DFT results

1. tetragonal STO [#140]: r2SCAN calculated widest gap near the Fermi level 2.308 eV, calculated gap between filled and empty levels 2.308 eV [lab value: band gap 3.26 eV (perovskite, single crystal, 3 K, optical absorption)]
2. AlVO₄ (aluminium vanadate) [#63], bands: hse06, direction: fastest, kelvin: 300, field: 100, length: 50: ensemble Monte Carlo (on r2SCAN's valleys corrected by HSE06) (remark: with couplings borrowed from higher states) electron mobility along the field by Monte Carlo 5 cm²/(V s)
3. Ta3AsS6 [P63/mcm]: PBEsol formation energy -0.90 eV/atom
4. TiMnP [#189]: r2SCAN electrons per atom (filled shells, Ti 3d) 3.1, band centre from the Fermi level (filled shells, Ti 3d) -2.29 eV, electrons per atom (filled shells, Mn 3d) 5.9, band centre from the Fermi level (filled shells, Mn 3d) -2.29 eV, electrons per atom (filled shells, P 3p) 3.9, band centre from the Fermi level (filled shells, P 3p) -4.93 eV
5. AgAuNb₂Se₄ [#164]: r2SCAN interband ε2 (3 eV) 11, interband ε2 (5 eV) 11
6. HfZr₅AuSn [#25]: PET-OMat-S (machine-learned potential) volume 21.5 Å³/atom
7. Y₃MnFe₈ [#160]: r2SCAN electrons per atom (filled shells, Y 4d) 2.5, band centre from the Fermi level (filled shells, Y 4d) -1.89 eV, electrons per atom (filled shells, Mn 3d) 5.5, band centre from the Fermi level (filled shells, Mn 3d) -2.46 eV, electrons per atom (filled shells, Fe 3d) 6.8, band centre from the Fermi level (filled shells, Fe 3d) -2.10 eV
8. NbRuSi [#129]: r2SCAN density 8.084 g/cm³, mean distance to the nearest neighbour 2.539 Å, lattice constant a 3.791 Å, lattice constant c 6.347 Å, mean distance from the Ru site to its 12 nearest neighbours 2.657 Å
9. C₃Se₈ [#2], at 1 GPa: HISS+SOC calculated smallest direct gap 2.362 eV
10. BaTi₄O₉ (barium tetratitanate) [#59]: r2SCAN highest polar longitudinal frequency 948 cm-1
11. NaSr₃PtO₆ [#167]: r2SCAN Curie temperature 140 K, mean field temperature 189 K, Curie Weiss temperature 189 K, magnon bandwidth 203 meV
12. ZrS₃ (zirconium trisulfide) [#11], N incorporated on the S sublattice, at (0.63, 0.25, 0.83) on a 2e lattice site: r2SCAN+rVV10 with HSE06 band edges zero phonon line (hole capture at charge -1) 1.25 eV, relaxation energy (hole capture at charge -1) 0.47 eV, mean phonon energy (hole capture at charge -1) 41 meV, lower bound on the Huang Rhys factor (hole capture at charge -1) 11.4, classical barrier to nonradiative capture (hole capture at charge -1) 0.33 eV, emission peak if radiative (hole capture at charge -1) 0.79 eV
13. Sr₂TiO₄ (strontium orthotitanate) [#14]: HSE06 calculated least direct gap 5.91 eV, calculated band gap with spin-orbit coupling 5.86 eV [lab value: Sr2TiO4 (I4/mmm): band gap 3.52 eV (powder, 295 K, diffuse reflectance)]
14. Sc3CuAg2 [P4/mmm]: r2SCAN (remark: metallic, and in good metals electrons carry most of the heat) bulk over shear modulus 2.41, longitudinal sound speed 4.83 km/s, transverse sound speed 2.50 km/s, mean sound speed 2.80 km/s, Debye temperature 312 K, minimum lattice thermal conductivity 0.77 W/(m K)
15. InTe (indium monotelluride) [#225], (110) face, InTe termination above InTe: r2SCAN+rVV10 tensile surface stress averaged over directions 0.8 N/m
16. La₂SiN₂S₂ [#4]: r2SCAN+rVV10 calculated least direct gap 2.13 eV
17. Mg₇NiSi₄O₁₆ [#2]: r2SCAN+U electron density of states mass 12 m_e, effective density of conduction states at 300 K 1e+21 per cm³, distance to the next conduction band of its spin 0.02 eV, distance to the conduction bottom of the other spin 0.70 eV, hole mass 6.3 m_e, hole density of states mass 5.5 m_e
18. SrAg₃Ga₉ [#12]: r2SCAN states at the Fermi level 0.31 per eV per atom
19. Mg₂O(SO₄) [#12]: r2SCAN energy above hull 50 meV/atom, cohesive energy 4.86 eV/atom, density 2.64 g/cm³
20. TiWNi₆ [#187]: r2SCAN colour CIELAB (L*) 84, colour CIELAB (a*) -1, colour CIELAB (b*) 0.00, colour CIELAB (C*) 1
21. LaAgRuO4 [P-1]: r2SCAN density 6.50 g/cm³, energy above competing phases 127 meV/atom, cohesive energy 5.32 eV/atom
22. Rb₃HgZn₂F₉ [#164]: r2SCAN electron mass (in the ab plane) 0.50 m_e, electron mass (along c) 0.58 m_e
23. ScTe (scandium monotelluride) [#225]: r2SCAN+rVV10 calculated band gap 0.00 eV
24. T′-praseodymium cuprate [#139]: r2SCAN net moment without 4f moments 0.00 μB per formula unit
25. 2H-MoS2 [P63/mmc], C on S's site next to Se on S's site: HSE06 (remark: C_S–Se_S(-1) has its parts in two layers) transition level above valence band (0/-1) 0.73 eV, transition level below conduction band (0/-1) 0.70 eV
26. Al₄Zr₂C₅ [#166], Pt incorporated on the Al sublattice (site 2 of 2), with 6.25% platinum: r2SCAN lattice constant a 3.348 Å, lattice constant c 41.00 Å, mean distance from the doped site to its 4 nearest neighbours 2.121 Å, change in volume per atom 0.331 %
27. Ba3LaN4 [I4/mmm]: PBEsol lowest optical phonon at the zone centre (negative if imaginary) -86.37 cm⁻¹
28. Fe2BP3O12 [P63/m]: PBE+U (remark: in its own antiferromagnetic order) magnetic moment 0.00 μB/atom
29. Pd₃In₂Bi₂ [#166]: r2SCAN+rVV10 (remark: metallic, and in good metals electrons carry most of the heat) bulk over shear modulus 2.89, longitudinal sound speed 2.93 km/s, transverse sound speed 1.42 km/s, mean sound speed 1.60 km/s, Debye temperature 171 K, minimum lattice thermal conductivity 0.41 W/(m K)
30. rhombohedral RbSmO₂(0001) covered by monoclinic MgV₂O₆(001): r2SCAN+rVV10 with HSE06 band edges (remark: 4f levels left out) valence offset (film less substrate) -2.72 eV, conduction offset (film less substrate) -3.62 eV
31. Nb₂As₂P [#8]: PET-OMat-S (machine-learned potential) volume 18.4 Å³/atom
32. Fe4Nb2O9 [Cc]: r2SCAN+U bulk over shear modulus 3.49, longitudinal sound speed 6.47 km/s, transverse sound speed 2.95 km/s, mean sound speed 3.32 km/s, Debye temperature 441 K, minimum lattice thermal conductivity 1.4 W/(m K)